| compound | space group | method | remark | result | expt. |
|---|---|---|---|---|---|
| NbFeP | No. 62 | r²SCAN | - | root-mean-square Fermi velocity 2.49 10⁵ m/s | - |
| ordered In0.5Ga0.5N | No. 160 | PBEsol | - | bulk modulus 155 GPa | - |
| modified-fluorite RuO2 | - | r²SCAN | - | volume 9.5 Å³/atom | RuO2 (P42/mnm): volume = 10.45 Å³/atom (diffraction) |
| LuMg2SbO6 | No. 146 | r²SCAN | - | net magnetic moment 0.00 μB/atom | - |
| CsSbB6O12 | No. 148 | r²SCAN+rVV10 | - | volume 11.8 Å³/atom | - |
| Mg4Mn2As2Te3 | No. 119 | r²SCAN | - | net magnetic moment 0.00 μB/atom | - |
| TlCrCl3 | No. 15 | r²SCAN | - | density 4.63 g/cm³; cohesive energy 3.23 eV/atom | - |
| HfVB2 | P4/mmm | PBEsol | - | lowest optical phonon at the zone centre (negative if imaginary) 186.3 cm⁻¹; resistivity from phonons at 300 K (in the basal plane) 9.047 μΩ cm; resistivity from phonons at 300 K (along c) 9.371 μΩ cm; electron-phonon coupling constant λ 0.323; electrons' mean free path at 300 K 10.65 nm | - |
| LuSc2Hf6 | No. 160 | r²SCAN | - | computed band gap 0.00 eV | - |
| FeSi-type PdAl | - | PET-OMAD-S (machine-learned potential) | without LO-TO splitting | highest zone-center phonon frequency 334 cm-1 | - |
| calcite-type AlBO3 | - | PET-OMAD-S (machine-learned potential) | - | bulk modulus 204 GPa | bulk modulus = 207.2 GPa (synchrotron powder XRD in a diamond anvil cell at room temperature) |
| LiHF2 | No. 166 | PBEsol | - | computed band gap 8.12 eV | - |